[PBEsol] Zr3Pt2NiAl3 (P-62m, no. 189): volume = 16.8 Å³/atom
[r2SCAN+U] AgNbWO6 (F-43m, no. 216): volume = 13.0 Å³/atom
[PET-OMat-S (machine-learned potential)] Ni2Cu3In5 (P3m1): volume = 18.4 Å³/atom
[r2SCAN] CaMn2O4 (Pbcm): volume = 10.8 Å³/atom [experiment: volume 10.82 Å³/atom (20 K, diffraction)]
[r2SCAN] MgRu2Ir3 (P-62m, no. 189): volume = 14.2 Å³/atom
[r2SCAN+U+rVV10] Cs2TlVI6 (C2/m, no. 12): volume = 43.6 Å³/atom
[r2SCAN] CrAu6In (P4/mmm, no. 123), ↑↓↑↓ spin stacking of (100) planes: volume = 17.8 Å³/atom
[r2SCAN] half-Heusler CaAuBi: volume = 27.4 Å³/atom [experiment: volume 26.80 Å³/atom (diffraction)]